First-principles data

Within r²SCAN+U, Cu$_2$O(SO$_4$) (Fddd, No. 70) is found to have a net magnetic moment μ of 0.00 μ_B/atom. When CuS0.5O2.5 (alloy, C2/m) is measured, the saturation moment per atom is 0.0575 μB (along b, 1.5 K, neutron diffraction).
N vacancy in Ca3PN (Pm-3m) was studied in HSE06 (remark: further charges may be stable; The perfect crystal gains by a distortion that a defect or a carrier set off in another calculation, so it is probably unstable at 0 K, and these numbers are for the undistorted form), where its (+2/+1) defect level above the top of the valence band equals 0.78 eV, its (+2/+1) defect level below the bottom of the conduction band equals 0.84 eV, its (+1/0) defect level above the top of the valence band equals 1.63 eV and its (+1/0) defect level below the bottom of the conduction band equals 0.00 eV.